Computed values

With DFT (PBEsol), we obtain for NaSi3BO8 in P-1 a C<sub>33</sub> of 107 GPa, a C<sub>44</sub> of 54.9 GPa and a C<sub>66</sub> of 34.9 GPa.

With DFT (PBEsol), we obtain for FeNiCu<sub>2</sub> intermetallic in I-4m2, no. 119 a C<sub>33</sub> of 243.8 GPa, a C<sub>44</sub> of 112.3 GPa, a Hill-averaged Poisson ratio of 0.330, a longitudinal wave speed c<sub>L</sub> in a polycrystal of 5.613 km/s, a transverse sound velocity v<sub>t</sub> of the polycrystalline aggregate of 2.828 km/s and a Debye temperature (elastic) of 423.4 K.

With LAK, we obtain for rock-salt RbCl in Fm-3m a C<sub>33</sub> of 51.2 GPa, a C<sub>44</sub> of 4.8 GPa and a C<sub>66</sub> of 4.8 GPa. Experimentally, it has a C44 of 4.7 GPa (single crystal, 300 K).

With DFT (PBEsol), we obtain for silver copper aluminum telluride (AgCuAl<sub>2</sub>Te<sub>4</sub>) in I-42m, no. 121 a C<sub>33</sub> of 71.60 GPa, a C<sub>44</sub> of 27.56 GPa, a Hill-averaged Poisson ratio of 0.332, a longitudinal wave speed c<sub>L</sub> in a polycrystal of 3.892 km/s, a transverse sound velocity v<sub>t</sub> of the polycrystalline aggregate of 1.953 km/s and a Debye temperature (elastic) of 213.9 K.

Calculations on C54 Si<sub>2</sub>Ti with rVV10 yield a C<sub>33</sub> of 393 GPa, a C<sub>44</sub> of 70.2 GPa and a C<sub>66</sub> of 112 GPa.

With DFT (PBEsol), we obtain for Sc<sub>2</sub>HfIr<sub>3</sub> intermetallic in P4/mmm, no. 123 a C<sub>33</sub> of 258.6 GPa, a C<sub>44</sub> of 85.45 GPa, a Hill-averaged Poisson ratio of 0.320, a longitudinal wave speed c<sub>L</sub> in a polycrystal of 4.493 km/s, a transverse sound velocity v<sub>t</sub> of the polycrystalline aggregate of 2.312 km/s and a Debye temperature (elastic) of 302.5 K.

With DFT (PBEsol), we obtain for Ge<sub>7</sub>La<sub>4</sub>Ni<sub>6</sub>Rh<sub>2</sub>Si in I-42m, no. 121 a C<sub>33</sub> of 185.1 GPa, a C<sub>44</sub> of 77.73 GPa, a Hill-averaged Poisson ratio of 0.324, a longitudinal wave speed c<sub>L</sub> in a polycrystal of 4.971 km/s, a transverse sound velocity v<sub>t</sub> of the polycrystalline aggregate of 2.538 km/s and a Debye temperature (elastic) of 330.3 K.

Calculations on Ni2SiO4 in Fd-3m with r²SCAN+U yield a C<sub>33</sub> of 373 GPa, a C<sub>44</sub> of 109 GPa and a C<sub>66</sub> of 109 GPa. Measurements on it find a C44 of 106 GPa (single crystal, 293 K, Brillouin spectroscopy).